DFT results

Formula & Symmetry & System & Method & Calculated band gap [eV] & experiment \\
\hline
tetragonal Fr2K5O2Br3 & I4/mmm, no. 139 & - & r2SCAN+rVV10 & 1.31 & - \\
monoclinic Ag2CdSnSTe3 & Cm, no. 8 & - & DFT (r2SCAN) & 0.19 & - \\
Zn0.625Mg0.375GeO3 & R-3 & random alloy & hybrid DFT (HSE06) & 4.85 & - \\
HgBe7Te8 & C2 & - & hybrid DFT (HSE06) & 2.52 & - \\
monoclinic GaSiTe3 & C2/m, no. 12 & - & DFT (LDA) & 0.15 & - \\
tetragonal magnesium zinc oxide (MgZnO2) & P4/nmm, no. 129 & (100) slab, 9.0 Å film & r2SCAN+rVV10 & 1.35 & MgZnO2 (alloy, P63mc): band gap 4.5 eV (film) \\
monoclinic Cs2HgPo2 & C2/m, no. 12 & +1.5% uniaxial strain along [001], other dimensions held & DFT (PBEsol) & 0.79 & - \\
monoclinic calcium lanthanum titanium oxide (CaLa2TiO6) & C2/m, no. 12 & - & hybrid DFT (HSE06) & 4.80 & - \\